Ca<sub>2</sub>GaPd<sub>3</sub> (space group R-3m, no. 166) by DFT-r2SCAN → volume 18.7 Å³ per atom
KCuO (space group I4/mmm), +3% biaxial strain in the (001) plane by DFT-r2SCAN → volume 20.4 Å³ per atom; vs measured: unstrained KCuO (I4/mmm): volume 19.82 Å³/atom (diffraction)
GaMo<sub>5</sub>Ta<sub>6</sub> (space group Immm, no. 71) by DFT-r2SCAN → volume 16.6 Å³ per atom
CaMgS<sub>2</sub> (space group R-3m, no. 166) by r²SCAN+rVV10 → volume 20.1 Å³ per atom
Ga<sub>8</sub>Y<sub>3</sub> (space group Immm, no. 71) by DFT-r2SCAN → volume 19.9 Å³ per atom
In<sub>2</sub>Pd<sub>3</sub>W (space group P4/mmm, no. 123) by DFT-HSE06 → volume 16.5 Å³ per atom
AuNb<sub>2</sub>Te<sub>4</sub> (space group P3m1, no. 156) by r²SCAN+rVV10 → volume 25.9 Å³ per atom
C<sub>6</sub>H<sub>6</sub>Br<sub>2</sub> (space group P3<sub>2</sub>21, no. 154) by r²SCAN+rVV10 → volume 12.7 Å³ per atom
Ag<sub>2</sub>Cl<sub>6</sub>PbSn (space group R3, no. 146) by r²SCAN+SOC → volume 28.1 Å³ per atom
Sc3Pt2Al (space group Immm), -1% biaxial strain in the (001) plane by DFT-r2SCAN → volume 18.7 Å³ per atom
AuCuGa<sub>2</sub>O<sub>4</sub> (space group P-6m2, no. 187), under 16 GPa pressure by MACE-MPA-0 (machine-learned potential) → volume 10.9 Å³ per atom
CoPdAg2In (space group P3m1), +1.6% biaxial strain in the (0001) plane by DFT-r2SCAN → volume 18.5 Å³ per atom
Ba2SrTe3 (space group P-3m1) by DFT-HSE06 → volume 41.6 Å³ per atom
Mo<sub>2</sub>O<sub>6</sub>Sc (space group P2<sub>1</sub>, no. 4) by r²SCAN+U → volume 11.6 Å³ per atom
GaMg<sub>3</sub>Y<sub>3</sub>Zn<sub>2</sub> (space group P-62m, no. 189) by DFT-r2SCAN → volume 22.7 Å³ per atom
ordered Sc<sub>0.5</sub>Al<sub>0.5</sub>N (space group R-3m, no. 166), -0.8% [11-20] uniaxial strain by DFT-r2SCAN → volume 9.8 Å³ per atom
Co<sub>2</sub>RuW (space group Pmm2, no. 25), SL with (m, n) = (3, 3) by DFT-PBEsol → volume 12.2 Å³ per atom
B1 TeYb by MS2 → volume 29.5 Å³ per atom; vs measured: volume 32.31 Å³/atom (diffraction)
GaOSc (space group I4/mmm, no. 139) by DFT-r2SCAN → volume 17.2 Å³ per atom
TiV2Cu (space group P4mm) by DFT-r2SCAN → volume 14.1 Å³ per atom
Al<sub>4</sub>Co<sub>5</sub>Cu (space group P4/mmm, no. 123) by PET-OMat-S (machine-learned potential) → volume 11.5 Å³ per atom
AgClITl (space group P3m1, no. 156) by r²SCAN+rVV10 → volume 34.3 Å³ per atom
AgAuCoCuSn<sub>4</sub> (space group Cm, no. 8) by DFT-r2SCAN → volume 20.1 Å³ per atom
Sr2CuCrO3S (space group Pmmn), spins parallel by DFT-PBEsol → volume 14.3 Å³ per atom